compound  symmetry  system  theory  remark  result  measured
orthorhombic Mg8AgZn2  #71  -  r2SCAN meta-GGA  -  bulk modulus B 49 GPa  -
orthorhombic NiB4N4  #25  -  r2SCAN meta-GGA  -  heat of formation -1.1 eV/atom  -
BaZnPF  P4/nmm  P vacancy  HSE06 hybrid DFT  further charges may be stable  (+/2+) thermodynamic transition level above the valence band edge 0.09 eV; (+/2+) thermodynamic transition level below the conduction band edge 1.13 eV; (0/+) thermodynamic transition level above the valence band edge 1.21 eV; (0/+) thermodynamic transition level below the conduction band edge 0.01 eV  -
tetragonal Na2RaSnS4  #121  -  r2SCAN+rVV10  -  theoretical VBM–CBM gap 2.9 eV  -
CdMnH2Cl8  C2/m  -  r2SCAN+U+rVV10  -  H–Cl nearest-neighbor distance 1.35 Å; Mn–Cl nearest-neighbor distance 2.27 Å; Cd–Cl nearest-neighbor distance 2.59 Å  -
Sc3In2GaN6  P3m1  +1.12% shear strain between [1-100] and [0001]  DFT (PBEsol)  without LO-TO splitting  ω_max(Γ) 663 cm-1  -
triclinic NiBF6  #2  -  r2SCAN+U  -  heat of formation -2.4 eV/atom  -
monoclinic LiLa2WO6  #14  -  r2SCAN+U  -  largest sphere-integrated spin magnetic moment 0.41 μ_B; average spin splitting within 1 eV below the valence band maximum 0.009 eV; average spin splitting in the lowest 1 eV of unoccupied states 0.010 eV; energy difference E_non-AM − E_AM between the most stable non-altermagnetic and altermagnetic orders 0.5 meV per magnetic atom  -
monoclinic CrHI4  #15  -  r2SCAN + SOC  -  MAE density 1.08 MJ/m³; MAE 1.5 meV per magnetic atom; magnetization due to electron spin 0.16 T  -
orthorhombic Ba2Au2Bi  #71  -  r2SCAN+rVV10  -  closest Au–Au contact distance 2.79 Å; Au–Bi nearest-neighbor distance 3.21 Å; Ba–Au nearest-neighbor distance 3.31 Å  -
monoclinic Ag5SnSe6  #12  -  r2SCAN meta-GGA  -  Ag–Se nearest-neighbor distance 2.61 Å; Sn–Se nearest-neighbor distance 2.69 Å  -
half-Heusler TmNiSb  -  CB electrons  r2SCAN + SOC  The undoped crystal's own electrons and holes change the coefficient by 10 μV/K or more up to 10¹⁹ per cm³ at 600 K and up to 10²⁰ at 900 K, and the second set's often at heavier doping and lower temperature too. Those values, of which some even have their sign reversed, hang on the gap, and on giving electrons and holes the same relaxation time. In the DFT code and without spin-orbit coupling, HSE06 gives these bands a gap of 0.41 eV  thermoelectric power at 900 K and a carrier density of 1e+18 cm⁻³ 24 μV/K; thermoelectric power at 900 K and a carrier density of 1e+19 cm⁻³ -40 μV/K; thermoelectric power at 900 K and a carrier density of 1e+20 cm⁻³ -279 μV/K; thermoelectric power at 900 K and a carrier density of 1e+21 cm⁻³ -146 μV/K  -
hexagonal IrNi5  #189  +1.5% biaxial strain in the (0001) plane, other dimensions held  rMS-RPBEl  -  N(E) within ~0.2 eV of E_F 1.317 states/eV per atom; spin polarisation of the electronic states near the Fermi level -59.54 %; maximum local spin moment 0.815 μ_B  -
monoclinic SbAs2  #12  -  r2SCAN+rVV10  -  average Bader volume per Sb atom 27.9 Å³; average Bader volume per As atom 23.4 Å³  -
orthorhombic ordered In0.8Al0.2P  #44  on the lattice of In4AlAs5  mBEEF  -  theoretical lowest direct bandgap 0.931 eV  In0.8Al0.2P (P63mc): band gap 1.8 eV (nanostructure, 300 K, broad cathodoluminescence peak assigned to the shell)
tetragonal Ca4BiS2Cl  #139  -  OFR2  -  theoretical lowest direct bandgap 1.296 eV  -
Cr2O3  R-3c  on the r2SCAN+U structure  CAM-B3LYP  -  theoretical VBM–CBM gap 8.0 eV  band gap 3.4 eV
monoclinic BiMn7O12  #12  -  HSE06 hybrid DFT  -  theoretical VBM–CBM gap 0.2 eV  -
ZrP2Se6  R3  -  r2SCAN+rVV10  -  net magnetic moment μ 0.0 μB/atom  -
orthorhombic CuPSe  #62  -  r2SCAN+rVV10  -  shear modulus 28 GPa; E 75 GPa  -
MnCo2Al  -  (110) film, about 10 Å thick, with Sn for the outermost Al  HSE06 hybrid DFT  -  net magnetic moment μ 1.5 μB/atom  -
orthorhombic LiInSeS  #26  -  r2SCAN meta-GGA  -  heat of formation -1.1 eV/atom  -
orthorhombic RbCuO2  #63  temperature: 300  r2SCAN+U  -  maximum directional κ_L at 300 K from the r2SCAN+U phonon Boltzmann transport equation 12.64 W m⁻¹ K⁻¹; orientation-averaged κ_ph at 300 K with all elements monoisotopic (Boltzmann transport, r2SCAN with a Hubbard U correction) 5.61 W m⁻¹ K⁻¹; four-phonon scattering fraction for heat-carrying modes at 300 K from the Boltzmann transport equation with r2SCAN+U 17.0 %; MFP above which phonons contribute half of κ_L at 300 K from the Boltzmann transport equation with r²SCAN+U 9.2 nm; a-axis lattice thermal conductivity κ_lat at 300 K (r2SCAN+U, phonon BTE) 1.56 W m⁻¹ K⁻¹; lattice contribution to the thermal conductivity along b at 300 K (Peierls–Boltzmann equation, r2SCAN with a Hubbard U correction) 2.35 W m⁻¹ K⁻¹  -
Sc3PtAg2  P4/mmm  -  r2SCAN meta-GGA  -  interband contribution to ε_2 at 0.5 eV 50; interband contribution to ε_2 at 0.75 eV 18; interband contribution to ε_2 at 1 eV 12; interband contribution to ε_2 at 1.25 eV 7.5; interband contribution to ε_2 at 1.5 eV 6.4; interband contribution to ε_2 at 2 eV 6.1  -
tetragonal Nd10OSe14  #142  -  LAK  -  a-axis length 15.942 Å; lattice parameter c 21.134 Å  a = 15.598, c = 20.629 Å (293 K, diffraction)
tetragonal Mg12PdIn3  #123  -  r2SCAN meta-GGA  -  real part of the relative permittivity at 633 nm -27; absorptive part ε_2 of the complex permittivity for 633 nm light 14  -
monoclinic HfZr2VN4  #10  on the lattice of HfZr2TaN4  HSE06 hybrid DFT  -  net magnetic moment μ 0.2 μB/atom  -
tetragonal SrMgNiGe2  #119  -  r2SCAN meta-GGA  -  interband contribution to ε_2 at 3 eV 8.1; interband contribution to ε_2 at 5 eV 6.8  -
trigonal CoSnWO6  #163  -  r2SCAN+U+rVV10  -  atomic volume 11 A^3/atom  -
orthorhombic CaCu2O3  #59  scandium-for-copper substitution, 25% Sc  DFT-LDA  doubtful  N(E) within ~0.4 eV of E_F 0.228 states/eV per atom  -
rhombohedral BeMg3S2Se2  #160  -0.75% biaxial strain in the (10-10) plane  HSE06 hybrid DFT  -  theoretical VBM–CBM gap 3.6 eV  -
monoclinic K2Pb2TeS2  #12  -  HSE06 hybrid DFT  -  theoretical smallest direct band-gap energy E_g,dir 1.46 eV; theoretical E_g (with SOC) 1.01 eV; theoretical minimum vertical band gap in the presence of SOC 1.01 eV  -